Calculated properties

Task: estimate the vdW-DF2 result for ZnAl2O4 spinel (Fd-3m).
Answer: G (polycrystalline average) 100 GPa, orientation-averaged Young's modulus 253 GPa, isotropic Poisson's ratio 0.261, elastic constant C11 260 GPa, elastic constant C12 134 GPa and elastic constant C13 134 GPa
When ZnAl2O4 (Fd-3m) is measured, the shear modulus is 95.1 GPa (gahnite, Voigt-Reuss-Hill average, Brillouin scattering), the Young's modulus is 242 GPa (spinel, ceramic, fully dense), the C11 is 295 GPa (spinel, single crystal, 298 K, Brillouin scattering) and the C12 is 163 GPa (spinel, single crystal, 298 K, Brillouin scattering).

Q: What does MS2 give for perovskite barium stannate?
A: The G (polycrystalline average) is 96.9 GPa, the orientation-averaged Young's modulus is 238 GPa, the isotropic Poisson's ratio is 0.225, the elastic constant C11 is 277 GPa, the elastic constant C12 is 77.5 GPa and the elastic constant C13 is 77.5 GPa.
In the lab, it shows a shear modulus of 99.9 GPa (cubic, ceramic, 298 K, about 95% dense), a Young's modulus of 244 GPa (cubic, ceramic) and a Poisson's ratio of 0.22 (cubic, ceramic).

Q: What does SCAN give for C15 ZrMo2 (Fd-3m, No. 227)?
A: The G (polycrystalline average) is 57.4 GPa, the orientation-averaged Young's modulus is 157 GPa, the isotropic Poisson's ratio is 0.369, the elastic constant C11 is 262 GPa, the elastic constant C12 is 168 GPa and the elastic constant C13 is 168 GPa.
As measured, ZrMo2 (Fd-3m) has a shear modulus of 66.1 GPa (longitudinal and transverse sound velocities).

Q: What does DFT (LDA) give for rocksalt sodium fluoride?
A: The G (polycrystalline average) is 37.6 GPa, the orientation-averaged Young's modulus is 93.6 GPa, the isotropic Poisson's ratio is 0.246, the elastic constant C11 is 134 GPa, the elastic constant C12 is 25.0 GPa and the elastic constant C13 is 25.0 GPa.
Experimentally, NaF (Fm-3m) has a shear modulus of 31 GPa (rocksalt), a Young's modulus of 77 GPa (cubic, 293 K, polycrystal average from single-crystal data), a Poisson's ratio of 0.24 (cubic, polycrystal, 293 K), a C11 of 97 GPa (NaCl type, single crystal, 300 K) and a C12 of 24.2 GPa (cubic, single crystal, 298 K).

Task: estimate the HSEsol result for B1 lithium bromide.
Answer: G (polycrystalline average) 19.3 GPa, orientation-averaged Young's modulus 47.5 GPa, isotropic Poisson's ratio 0.228, elastic constant C11 51.8 GPa, elastic constant C12 17.7 GPa and elastic constant C13 17.7 GPa
Experimentally, it has a shear modulus of 15.06 GPa (rock salt, 295 K, Hill average of single-crystal elastic constants, ultrasonic pulse), a Young's modulus of 37.67 GPa (NaCl structure, polycrystal, 298 K, Voigt-Reuss-Hill average of single-crystal constants, from single-crystal elastic constants), a Poisson's ratio of 0.256 (298 K, isotropic value quoted from compiled elastic data), a C11 of 39.2 GPa (300 K) and a C12 of 18.7 GPa (295 K).

Task: estimate the revPBE+D3 result for V (Im-3m).
Answer: G (polycrystalline average) 42.4 GPa, orientation-averaged Young's modulus 119 GPa, isotropic Poisson's ratio 0.404, elastic constant C11 311 GPa, elastic constant C12 154 GPa and elastic constant C13 154 GPa
In the lab, it shows a shear modulus of 46.7 GPa (A2), a Young's modulus of 125 GPa, a Poisson's ratio of 0.365 (bcc), a C11 of 228 GPa (single crystal, 300 K) and a C12 of 119 GPa (single crystal, 300 K).

Q: What does DFT (LDA) give for η′-Cu6Sn5?
A: The G (polycrystalline average) is 46.1 GPa, the orientation-averaged Young's modulus is 121 GPa, the isotropic Poisson's ratio is 0.311, the elastic constant C11 is 179 GPa, the elastic constant C12 is 73.8 GPa and the elastic constant C13 is 71.6 GPa.
When it is measured, the shear modulus is 32.68 GPa (293 K, from Young's modulus and Poisson's ratio measured in compression), the Young's modulus is 130 GPa (nanoindentation) and the Poisson's ratio is 0.31 (ultrasonic pulse-echo).

Task: estimate the vdW-DF-cx result for rutile manganese(II) fluoride (P42/mnm, No. 136).
Answer: G (polycrystalline average) 27.0 GPa, orientation-averaged Young's modulus 73.6 GPa, isotropic Poisson's ratio 0.362, elastic constant C11 100 GPa, elastic constant C12 80.6 GPa and elastic constant C13 73.1 GPa
Experiment gives it a shear modulus of 30.84 GPa (rutile, 298 K, Hill average from single-crystal elastic constants, resonance), a Poisson's ratio of 0.341 (rutile, 300 K, Hill average of single-crystal constants, pulse ultrasonic), a C11 of 101.9 GPa (295 K, average of earlier room-temperature measurements), a C12 of 79.7 GPa (295 K, average of earlier room-temperature measurements) and a C13 of 72.6 GPa (single crystal, 200 K, ultrasonic velocity).

Task: estimate the revPBE result for MnSiO3 (P21/c).
Answer: G (polycrystalline average) 24.6 GPa, orientation-averaged Young's modulus 68.8 GPa, isotropic Poisson's ratio 0.398, elastic constant C11 217 GPa, elastic constant C12 87.7 GPa and elastic constant C13 104 GPa

Task: estimate the LAK result for GdFeO3 (Pnma).
Answer: G (polycrystalline average) 83.5 GPa, orientation-averaged Young's modulus 217 GPa, isotropic Poisson's ratio 0.297, elastic constant C11 273 GPa, elastic constant C12 134 GPa and elastic constant C13 127 GPa

Q: What does PBE+D3 give for zincblende aluminum arsenide (F-43m, No. 216)?
A: The G (polycrystalline average) is 40.6 GPa, the orientation-averaged Young's modulus is 103 GPa, the isotropic Poisson's ratio is 0.266, the elastic constant C11 is 109 GPa, the elastic constant C12 is 55.0 GPa and the elastic constant C13 is 55.0 GPa.
When it is measured, the shear modulus is 44 GPa, the Young's modulus is 116 GPa, the Poisson's ratio is 0.27, the C11 is 119.9 GPa (zincblende) and the C12 is 57.5 GPa (zincblende).

Q: What does DFT-HSE06 give for zincblende cadmium selenide (F-43m, No. 216)?
A: The G (polycrystalline average) is 16.5 GPa, the orientation-averaged Young's modulus is 44.7 GPa, the isotropic Poisson's ratio is 0.352, the elastic constant C11 is 63.1 GPa, the elastic constant C12 is 43.8 GPa and the elastic constant C13 is 43.8 GPa.
Measurements on CdSe (F-43m) find a Young's modulus of 53 GPa (film, on GaSb (211)B substrate, nanoindentation). Measurements on CdSe (P63mc) find a shear modulus of 15.3 GPa and a Poisson's ratio of 0.37.

Q: What does DFT-PBEsol give for gadolinium hexaboride (GdB6) (Pm-3m, No. 221)?
A: The G (polycrystalline average) is 97.0 GPa, the orientation-averaged Young's modulus is 246 GPa, the isotropic Poisson's ratio is 0.265, the elastic constant C11 is 479 GPa, the elastic constant C12 is 22.2 GPa and the elastic constant C13 is 22.2 GPa.
As measured, it has a Young's modulus of 209 GPa (polycrystal, 96.7% dense), a C11 of 467 GPa (single crystal, 200 K, ultrasonic) and a C12 of 51 GPa (single crystal, 200 K, ultrasonic).

Q: What does SCAN give for monoclinic ZrO2 (P21/c)?
A: The G (polycrystalline average) is 92.7 GPa, the orientation-averaged Young's modulus is 239 GPa, the isotropic Poisson's ratio is 0.288, the elastic constant C11 is 337 GPa, the elastic constant C12 is 166 GPa and the elastic constant C13 is 97.9 GPa.
As measured, it has a shear modulus of 96.5 GPa (monoclinic), a Young's modulus of 241 GPa (monoclinic) and a Poisson's ratio of 0.3 (monoclinic, ceramic).

Q: What does DFT (LDA) give for gray As (R-3m)?
A: The G (polycrystalline average) is 44.2 GPa, the orientation-averaged Young's modulus is 107 GPa, the isotropic Poisson's ratio is 0.211, the elastic constant C11 is 158 GPa, the elastic constant C12 is 46.9 GPa and the elastic constant C13 is 33.0 GPa.
Measurements on As (R-3m) find a Young's modulus of 75.8 GPa, a C11 of 123.6 GPa (295 K, quoted from Pace et al.), a C12 of 19.7 GPa (α-As) and a C13 of 62.3 GPa (295 K, quoted from Pace et al.).

Q: What does rev-vdW-DF2 give for cubic zirconium nitride?
A: The G (polycrystalline average) is 153 GPa, the orientation-averaged Young's modulus is 385 GPa, the isotropic Poisson's ratio is 0.253, the elastic constant C11 is 561 GPa, the elastic constant C12 is 109 GPa and the elastic constant C13 is 109 GPa.
Measurements on ZrN (Fm-3m) find a shear modulus of 157 GPa (cubic rocksalt), a Young's modulus of 510 GPa (fcc), a Poisson's ratio of 0.25, a C11 of 471 GPa (295 K, neutron scattering) and a C12 of 88 GPa (295 K, neutron scattering).

Task: estimate the LAK result for B2 thallium chloride.
Answer: G (polycrystalline average) 10.2 GPa, orientation-averaged Young's modulus 27.4 GPa, isotropic Poisson's ratio 0.340, elastic constant C11 47.5 GPa, elastic constant C12 19.0 GPa and elastic constant C13 19.0 GPa
When it is measured, the shear modulus is 9 GPa, the Young's modulus is 24 GPa, the Poisson's ratio is 0.33, the C11 is 40.1 GPa (single crystal) and the C12 is 15.5 GPa (single crystal).

Q: What does MS2 give for manganese orthosilicate olivine?
A: The G (polycrystalline average) is 47.6 GPa, the orientation-averaged Young's modulus is 127 GPa, the isotropic Poisson's ratio is 0.335, the elastic constant C11 is 158 GPa, the elastic constant C12 is 95.3 GPa and the elastic constant C13 is 88.6 GPa.
Experiment gives it a shear modulus of 54.6 GPa (ultrasonic resonance) and a Poisson's ratio of 0.315 (300 K, isotropic aggregate average, from elastic constants).

Task: estimate the revPBE+D3 result for B2 TiCo (Pm-3m, No. 221).
Answer: G (polycrystalline average) 76.5 GPa, orientation-averaged Young's modulus 201 GPa, isotropic Poisson's ratio 0.317, elastic constant C11 277 GPa, elastic constant C12 136 GPa and elastic constant C13 136 GPa
Measurements on TiCo (Pm-3m) find a shear modulus of 54 GPa, a Young's modulus of 143 GPa, a C11 of 203 GPa (rectangular parallelepiped resonance) and a C12 of 129 GPa (rectangular parallelepiped resonance).

Q: What does revPBE give for wolframite-type magnesium tungstate (P2/c, No. 13)?
A: The G (polycrystalline average) is 47.2 GPa, the orientation-averaged Young's modulus is 125 GPa, the isotropic Poisson's ratio is 0.327, the elastic constant C11 is 198 GPa, the elastic constant C12 is 73.7 GPa and the elastic constant C13 is 83.2 GPa.

Q: What does r2SCAN+D3 give for face-centered cubic aluminum?
A: The G (polycrystalline average) is 47.6 GPa, the orientation-averaged Young's modulus is 123 GPa, the isotropic Poisson's ratio is 0.291, the elastic constant C11 is 153 GPa, the elastic constant C12 is 70.5 GPa and the elastic constant C13 is 70.5 GPa.
Experimentally, Al (Fm-3m) has a shear modulus of 26.2 GPa (high purity, annealed), a Young's modulus of 72 GPa (pure, soft), a Poisson's ratio of 0.33 (>99.5% pure), a C11 of 108 GPa (fcc) and a C12 of 62 GPa (fcc, single crystal, 298 K).

Q: What does DFT-HSE06 give for cubanite (CuFe2S3) (Pnma, No. 62)?
A: The G (polycrystalline average) is 23.3 GPa, the orientation-averaged Young's modulus is 62.3 GPa, the isotropic Poisson's ratio is 0.338, the elastic constant C11 is 96.1 GPa, the elastic constant C12 is 41.1 GPa and the elastic constant C13 is 44.3 GPa.

Task: estimate the HSE06+D3 result for Ti2InC MAX phase.
Answer: G (polycrystalline average) 128 GPa, orientation-averaged Young's modulus 304 GPa, isotropic Poisson's ratio 0.188, elastic constant C11 358 GPa, elastic constant C12 80.1 GPa and elastic constant C13 67.3 GPa

Task: estimate the RPBE result for monazite lanthanum phosphate.
Answer: G (polycrystalline average) 39.3 GPa, orientation-averaged Young's modulus 102 GPa, isotropic Poisson's ratio 0.302, elastic constant C11 202 GPa, elastic constant C12 67.5 GPa and elastic constant C13 66.4 GPa
In experiments on LaPO4 (P21/c), the shear modulus is 53 GPa (monazite), the Young's modulus is 133 GPa (monazite) and the Poisson's ratio is 0.28 (monazite).